DFT results

r²SCAN+rVV10 predicts that Li2PbPaCl8 [P-1] has a CBM effective mass of 44.00 m_0.

r²SCAN gives TiRhZnAl [F-43m] a real part of the dielectric function at 633 nm of 1.2 and an imaginary dielectric function ε2(633 nm) of 29.

r²SCAN+U predicts that BaCrCsO4 [P21/m, No. 11] has a site-resolved magnetic moment (Cr) of 0.76 μB.

Experiment gives AgCl (Fm-3m) a volume of 21.33 Å³/atom (diffraction). r²SCAN predicts that AgCl [P63/mmc, No. 194] has an atomic volume of 21.5 Å³ per atom.